Simulation summary

At the DFT-r2SCAN level, Ca$_{2}$NCl (R$\bar{3}$m, No. 166) shows a C11 of 138 GPa, a C12 of 38.1 GPa, a C13 of 30.1 GPa, a C33 of 116 GPa, a C44 of 36.8 GPa and a C14 of 4.6 GPa.

At the DFT-r2SCAN level, Pd2PtTe4 (C2/m) shows a volume-specific absorption cross-section σ$_{abs}$/V of a small sphere in H₂O (400–700 nm) of 24 μm²/μm³ and a volume-specific absorption cross-section σ$_{abs}$/V of a small sphere in H₂O (700–1350 nm) of 3.7 μm²/μm³.

At the HSE06 with spin–orbit coupling level, the interface of InAlAs (50% In) with InAlAs (37.5% In), pseudomorphic on InP(001) shows a barrier height for electrons going from In$_{0.5}$Al$_{0.5}$As to In$_{0.375}$Al$_{0.625}$As of 0.172 eV, a barrier height for holes going from In$_{0.5}$Al$_{0.5}$As to In$_{0.375}$Al$_{0.625}$As of 0.010 eV, a computed energy gap of In$_{0.5}$Al$_{0.5}$As of 1.429 eV and a computed energy gap of In$_{0.375}$Al$_{0.625}$As of 1.611 eV.

At the DFT-r2SCAN level, Al$_{6}$(BO$_{3}$)$_{5}$F$_{3}$ (P6$_{3}$/m, No. 176) shows a mean phonon frequency ⟨ω⟩ for Al atoms of 436 cm⁻¹, a mean phonon frequency ⟨ω⟩ for B atoms of 927 cm⁻¹, a mean phonon frequency ⟨ω⟩ for O atoms of 580 cm⁻¹ and a mean phonon frequency ⟨ω⟩ for F atoms of 398 cm⁻¹.

According to r2SCAN+rVV10 and r2SCAN, YPS$_{4}$ (P$\bar{1}$, No. 2) has a conduction-band Fröhlich electron–phonon coupling constant of 1.55, an electron-polaron binding energy E$_{b}$ of 52 meV, an effective mass of the electron polaron of 1.2 m0, a Fröhlich polaron coupling constant for holes of 1.89, a polaron binding energy E$_{p}$ (holes) of 65 meV and an effective mass of the hole polaron of 2.0 m0.

According to r2SCAN+D3(BJ), AgAlSe$_{2}$O$_{8}$ (C2/m, No. 12) has a computed minimum direct band gap of 2.541 eV.

According to PBE0-1/3, Cu$_{2}$SiS$_{3}$ (Cmc2$_{1}$, No. 36) ((001) in-plane biaxial strain of -1%) has a volume of 17.6 Å³ per atom.

According to r2SCAN+rVV10, the tetragonal NbTe$_{4}$ (100)/tetragonal CdZnTe$_{2}$ (100) [zincblende (110)] interface (remark: this method failed a lab check: work of separation) has an interfacial work of separation of 0.36 J m-2.

At the DFT-r2SCAN level, the point defect Sn$_{\mathrm{Al}}$ in In$_{5}$AlP$_{4}$As$_{2}$ (Pm, No. 6) (substitution level 1/4) (remark: doubtful) shows a substitutional energy of 1.89 eV.

At the r2SCAN shifted to the HSE06 gap level, olivine NaYbGeO$_{4}$ shows an index of refraction along a at a wavelength of 589 nm of 1.67, a refractive index n along [010] at λ = 589 nm of 1.65 and an index of refraction along c at a wavelength of 589 nm of 1.66.

According to DFT-r2SCAN, Y$_{2}$Mg$_{3}$Au$_{9}$ (C222, No. 21) has an average interband dielectric loss factor ε″ over the 800–2500 nm band of 38.

According to DFT-r2SCAN, BaZnBe2F8 (C2/m) has a V$_{zz}$(Ba) of -15.0 ×10²¹ V/m², a barium electric field gradient (EFG) asymmetry parameter of 0.23, a magnitude of the Ba quadrupole coupling constant of 85.5 MHz, a maximum barium nuclear quadrupole resonance (NQR) frequency of 43.1 MHz, a V$_{zz}$(Zn) of -4.65 ×10²¹ V/m² and a zinc electric field gradient (EFG) asymmetry parameter of 0.38.

According to DFT-r2SCAN, MgCoRh$_{2}$ (P4/mmm, No. 123) has a formation enthalpy of -0.23 eV per atom.

At the DFT-HSE06 level, C$_{10}$H$_{24}$CdCl$_{2}$N$_{4}$S$_{2}$ (P$\bar{1}$, No. 2) shows a computed bandgap energy of 5.01 eV.

According to DFT-HSE06, Na$_{3}$WO$_{4}$Cl (P4/nmm, No. 129) has a lattice constant a of 7.528 Å and a unit-cell edge length c of 5.362 Å. When Na3WO4Cl (P4/nmm) is measured, a = 7.518, c = 5.36 Å (293 K, diffraction).

At the DFT-r2SCAN level, Ta$_{2}$Zn$_{3}$Al (P6$_{3}$/mmc, No. 194) shows a C11 of 321 GPa, a C12 of 87.3 GPa, a C13 of 105 GPa, a C33 of 288 GPa and a C44 of 114 GPa.

According to r2SCAN shifted to the HSE06 gap, CsSb$_{4}$F$_{13}$ (I$\bar{4}$, No. 82) has a refractive index n (λ → ∞) of 1.63, a high-frequency dielectric constant of 2.66, a n at 589 nm of 1.65, an optical birefringence (λ → ∞) of 0.022, a 589 nm birefringence of 0.025 and a constringence of 41.

At the DFT-HSE06 level, Y$_{5}$PTe$_{5}$ (C2/m, No. 12) shows a computed fundamental gap including spin–orbit effects of 0.00 eV.

According to DFT-r2SCAN, Y$_{6}$GeSi$_{2}$S$_{3}$ (C2/m, No. 12) has an Y 4d electron count per atom (filled states) of 2.0, a band center ε_4d − E$_{F}$ of occupied Y states of -2.70 eV, a Ge 4s electron count per atom (filled states) of 1.3, a band center ε_4s − E$_{F}$ of occupied Ge states of -7.91 eV, a Ge 4p electron count per atom (filled states) of 3.2 and a band center ε_4p − E$_{F}$ of occupied Ge states of -1.42 eV.

At the vdW-DF3-opt2 level, ScSCl (Pmmn, No. 59) shows a volume of 22.7 Å³ per atom.

At the DFT-HSE06 level, a nearest-neighbor C$_{\mathrm{N}}$–C$_{\mathrm{N}}$ pair in Si$_{2}$N$_{2}$O (Cmc2$_{1}$, No. 36) shows a metastable (2+/+) charge transition level above the VBM of 0.84 eV, a metastable (2+/+) charge transition level below the CBM of 5.77 eV, a metastable (+/0) charge transition level above the VBM of 0.37 eV and a metastable (+/0) charge transition level below the CBM of 6.23 eV.

According to DFT-r2SCAN, Hf6Rh7Al16 (Fm-3m) has a Hf 5d electron count per atom (filled states) of 3.1, a band center ε_5d − E$_{F}$ of occupied Hf states of -1.85 eV, a Rh 4d electron count per atom (filled states) of 8.5, a band center ε_4d − E$_{F}$ of occupied Rh states of -3.07 eV, an Al 3p electron count per atom (filled states) of 2.2 and a band center ε_3p − E$_{F}$ of occupied Al states of -3.63 eV.

According to PBEsol+DMFT, wolframite-type NiMoO$_{4}$ (uniaxial [100] strain of +1.2%) (remark: not the ground state) has a largest persistent d-electron local moment in the paramagnet of 1.836 Bohr magnetons and a maximum instantaneous local moment of a d shell of 1.887 Bohr magnetons.

At the DFT-HSE06 level, the point defect Zr$_{\mathrm{Lu}}$ in M-type LuTaO$_{4}$ shows a (+/0) charge transition level above the VBM of 5.04 eV, a (+/0) charge transition level below the CBM of 0.68 eV and a (0/-) charge transition level above the VBM of 5.38 eV.

According to r2SCAN+rVV10 with HSE06 band edges, the point defect I$_{\mathrm{i}}$ in ThNI (P4/nmm, No. 129) has an unpaired electron count at charge +1 of 0.00, an unpaired electron count at charge 0 of 1 and an unpaired electron count at charge -1 of 0.00.

According to DFT-HSE06, ordered CuAlTe$_{1.5}$S$_{0.5}$ (C2, No. 5) has a computed bandgap energy of 2.10 eV.

At the vdW-DF3-opt1 level, BeC$_{2}$ (P4$_{2}$/mnm, No. 136) shows a lowest optical phonon frequency at Γ (imaginary shown as negative) of -417.9 cm⁻¹.

At the DD-RSH-CAM level, the point defect Si$_{\mathrm{P}}$ in BaP$_{10}$ (Cmc2$_{1}$, No. 36) (site 4a: 0 0.41 0.22) (remark: further charges may be stable) shows a (+/0) charge transition level above the VBM of 0.80 eV, a (+/0) charge transition level below the CBM of 1.24 eV, a (0/-) charge transition level above the VBM of 0.96 eV and a (0/-) charge transition level below the CBM of 1.07 eV.

At the r2SCAN+rVV10 level, Tl6MnNbS8 (P-43m) shows an energy above hull (E$_{hull}$) of 46 meV atom⁻¹, a cohesive energy of 3.67 eV per atom, a ρ$_{calc}$ of 6.28 g cm⁻³ and an energy of formation including the spin-orbit interaction of -0.555 eV per atom.

At the DFT-r2SCAN level, Li$_{4}$TaN$_{3}$ (Ibca, No. 73) (600 K) shows a 50% quantile of the κ$_{L}$-weighted phonon frequency distribution for a 100 nm grain size of 72 cm⁻¹ and a 90% quantile of the κ$_{L}$-weighted phonon frequency distribution for a 100 nm grain size of 405 cm⁻¹.

According to r2SCAN+rVV10, Pd$_{2}$Au$_{2}$MoTe$_{5}$ (P312, No. 149) has a net magnetic moment μ of 0.00 μB/atom.

According to vdW-DF-C09, ordered Hf$_{0.5}$Zr$_{0.5}$SiSe$_{4}$ (I$\bar{4}$, No. 82) has a density of electronic states g(E) within roughly 0.4 eV on either side of the Fermi level of 0.166 states/eV per atom.